Calculated properties

Crystal  Symmetry  Case  Method  Remark  Result  expt.
MnBa2SbSe5  Cmc2_1, orthorhombic  -  r2SCAN+rVV10  -  plasma frequency 0.91 eV; rms Fermi velocity 1.45 ×10⁵ m/s; resistivity times mean free path 93.3 ×10⁻¹⁶ Ω m²; lowest plasma frequency 0.37 eV; highest plasma frequency 1.29 eV; resistivity times mean free path along best axis 48.5 ×10⁻¹⁶ Ω m²  -
Ga4SeTe5  R-3m  -  HISS  -  calculated band gap 0.00 eV  -
CdZn3Te4  P-43m  Te migration by the interstitial mechanism, path: the easiest  HSE06 on a learned potential's paths  -  migration barrier 0.08 eV  -
(001) Ti3B4 surface  Immm, orthorhombic  -  r2SCAN meta-GGA  -  work function 3.67 eV  -
Pm-3m ZrRh3(111) on P63/mmc NbSe2(0001)  -  -  r2SCAN+rVV10  -  work of separation 2.14 J/m²; shortest distance across 2.47 Å; contact potential -1.13 eV  -
Ba2Br5  Ibam, orthorhombic  -2.25% biaxial strain parallel to (001)  r2SCAN meta-GGA  without LO-TO splitting  highest zone-center phonon 147 cm⁻¹  -
Cu3Zn5  Cmmm  on the lattice of Pt3Zn5  r2SCAN meta-GGA  -  mean distance to the nearest neighbour 2.632 Å; mean distance from the Cu site to its first shell of neighbours 2.758 Å  -
IrFe15  Pm-3m, cubic  -  r2SCAN meta-GGA  -  plasma frequency 5.17 eV; rms Fermi velocity 4.06 ×10⁵ m/s; resistivity times mean free path 9.40 ×10⁻¹⁶ Ω m²; spin polarisation of current 30 %  -
PtCa2Si3  P6/mmm, hexagonal  -  r2SCAN meta-GGA  -  elastic constant (C11) 220 GPa; elastic constant (C12) 71.0 GPa; elastic constant (C13) 31.6 GPa; elastic constant (C33) 97.5 GPa; elastic constant (C44) 39.8 GPa  -
LuSbO4  I41/a  -  PBEsol+U  doubtful  hole mass (harmonic mean over directions) 3.986 m_e  -
C3H7N4Cl  C2/c  -  r2SCAN+rVV10  -  electrons per atom (filled shells, Cl 3p) 5.7; band centre from the valence band top (filled shells, Cl 3p) -0.61 eV  -
Ca3Ge2Cl12  C2/m, monoclinic  gap: G0W0  the Bethe-Salpeter equation (on r2SCAN's bands)  -  binding energy of the lowest singlet exciton by the Bethe-Salpeter equation 1.830 eV; height of the first bright exciton above the lowest singlet 0.000 meV; separation of the lowest singlet from the first that isn't dark 0.000 meV; total oscillator strength of the first bright exciton 0.78 per nm³; best-polarised oscillator strength of the first bright exciton 2.3 per nm³; height of the lowest singlet exciton above the lowest triplet 816.9 meV  -
WSr2N3  C2/c, monoclinic  -  r2SCAN meta-GGA  -  field gradient Vzz (W) -32.6 ×10²¹ V/m²; field gradient's asymmetry (W) 0.18  -
I4/mmm BaO2(001) on I-42m Cu2CdSnS4(001)  -  -  r2SCAN+rVV10 with HSE06 band edges  -  valence offset (film less substrate) -0.95 eV; conduction offset (film less substrate) 1.84 eV  -
Sc3TiGa12  P4/mmm  -  r2SCAN meta-GGA  -  mean Bader charge (Sc) 1.39 e; mean Bader charge (Ti) 1.19 e; mean Bader charge (Ga) -0.45 e  -
Sn4As3Se  C2/m, monoclinic  -  r2SCAN+rVV10  metallic, and in good metals electrons carry most of the heat  bulk over shear modulus 2.40; longitudinal sound speed 4.02 km/s; transverse sound speed 2.08 km/s; mean sound speed 2.33 km/s; Debye temperature 240 K; minimum lattice thermal conductivity 0.54 W/(m K)  -
IrY7Br12  R-3, rhombohedral  -  r2SCAN+rVV10  -  formation energy -1.87 eV per atom  -
(0001) In2Sc2N surface  R-3m, rhombohedral  -  r2SCAN+rVV10  -  surface energy 0.88 J/m²  -
Ca2ZrIr4Ge3  P-4m2  -  r2SCAN meta-GGA  -  states at the Fermi level per eV per atom of its element (Ca 3d) 0.35; states at the Fermi level per eV per atom of its element (Zr 4d) 0.65; states at the Fermi level per eV per atom of its element (Ir 5d) 0.39; states at the Fermi level per eV per atom of its element (Ge 4s) 0.050; states at the Fermi level per eV per atom of its element (Ge 4p) 0.32  -
(001) Pd4LaBaGeSi3 surface  P2_1/m, monoclinic  -  GGA-PBEsol  -  surface energy 0.87 J/m²  -
chalcopyrite CdSnP2  I-42d  Cl substituting for P, 1 in 16  vdW-DF-C09  -  calculated widest gap near the Fermi level 0.408 eV; calculated gap between filled and empty levels 0.408 eV  undoped CdSnP2 (I-42d): band gap = 1.23 eV (77 K, direct, A transition, photoluminescence)
ZnPtVTi  F-43m, cubic  -  r2SCAN meta-GGA  -  volume 14.7 Å³ per atom  -
melt-quenched amorphous IGZO (Zn:Ga:In = 67:26:7)  -  -  r2SCAN+rVV10  a learned potential made the glass  electronic dielectric constant 4.00; static dielectric constant 13.0  -
rock-salt TmTe  -  4f electrons treated as valence, r2SCAN+U geometry  HISS  -  calculated band gap 1.19 eV  band gap = 0.35 eV
ThMn3NiP12  R-3  double counting: fixed, bands: r2scan, kelvin: 600  r2SCAN+DMFT at 600 K with a fixed double counting  with mostly assumed scattering  paramagnet's electronic thermal conductivity at 600 K by DMFT 3.6 W/(m K)  -
Al2AuNiLa  P4/nmm, tetragonal  -  r2SCAN meta-GGA  -  resistivity times mean free path along worst axis 29.0 ×10⁻¹⁶ Ω m²  -
RhMoSi  Pnma, orthorhombic  -  r2SCAN meta-GGA  -  elastic constant (C11) 340 GPa; elastic constant (C12) 209 GPa; elastic constant (C13) 164 GPa; elastic constant (C22) 362 GPa; elastic constant (C23) 176 GPa; elastic constant (C33) 451 GPa  -
Zr5C4N  R-3m, rhombohedral  -  r2SCAN meta-GGA  -  mean on site force constant (Zr) 264 N/m; mean on site force constant (C) 211 N/m; mean on site force constant (N) 158 N/m  -
SnIr2La2  Immm, orthorhombic  -  r2SCAN meta-GGA  -  unscreened plasma energy of free electrons 3.50 eV; least unscreened plasma energy over polarisations 3.03 eV; lowest plasmon 12.22 eV; sunlight absorbed by an opaque piece 47 %; daylight through a 10 nm film 28 %; width of hyperbolic range 0.00 eV  -
GeF4  I-43m, cubic  -  HSE06+BSE  -  binding energy of the lowest direct exciton 3.960 eV; energy of the lowest bright exciton 5.190 eV; refractive index at 589 nm with excitons 1.404  -
GdCuIn  P-62m  -  r2SCAN meta-GGA  -  states at the Fermi level 0.45 per eV per atom  -
film of Sb(0001) on rock salt-structured NaF(110)  -  -  r2SCAN+rVV10 with HSE06 band edges  -  electron barrier 4.54 eV  -